Reported measurements

- Ba2Cu3(SeO)2 (I4/mmm, Z = 2, powder neutron diffraction): cell volume V (measured) 329.1 Å³
- KCl (Fm-3m, 8 atoms per cell, powder XRD): cell volume V (measured) 249.2 Å³
- Th2Cu (C16, I4/mcm, Z = 4): cell volume V (measured) 312 Å³
- K2NiO2 (I4/mmm, 10 atoms per cell): cell volume V (measured) 200.8 Å³
- PbZrO3 (Pbam, 40 atoms per cell, powder, 295 K, neutron diffraction): cell volume V (measured) 569.9 Å³
- CdS (F-43m, Z = 4, X-ray diffraction): cell volume V (measured) 198.7 Å³
- MnNi (Pm-3m, Z = 1, diffraction): cell volume V (measured) 26.46 Å³
- LiOH (tetragonal, P4/nmm, Z = 2): cell volume V (measured) 55.02 Å³